Cr3Ir (Pm-3m) by BEEF-vdW -> incompressibility 270 GPa
Mn2RhSe4 (Cm, #8) by r²SCAN -> incompressibility 59 GPa
cubic cobaltosic oxide by r2SCAN+U -> incompressibility 220 GPa [experiment: bulk modulus 190 GPa]
SrMg2InZn (I4mm, #107) by GGA-PBEsol -> incompressibility 39 GPa
LaScAu4In2 (R-3m, #166) by r²SCAN -> incompressibility 90 GPa
MgPd6In (I4mm, #107) by r²SCAN -> incompressibility 152 GPa
Ba2GaBiSb (Pmmn, #59) by r2SCAN+rVV10 -> incompressibility 30 GPa
MgNiPt2 (P4/mmm, #123) by r²SCAN -> incompressibility 182 GPa
Co2Ag2Cu3 (I4mm) by EAM (force field) -> incompressibility 128 GPa
Li4Pb2S5O (Cm) by GGA-PBEsol -> incompressibility 35 GPa
Sr6Cu2Sn7 (C2/m, #12) by r²SCAN -> incompressibility 42 GPa
Mg2MoPt9 (P4/mmm, #123) by r²SCAN -> incompressibility 228 GPa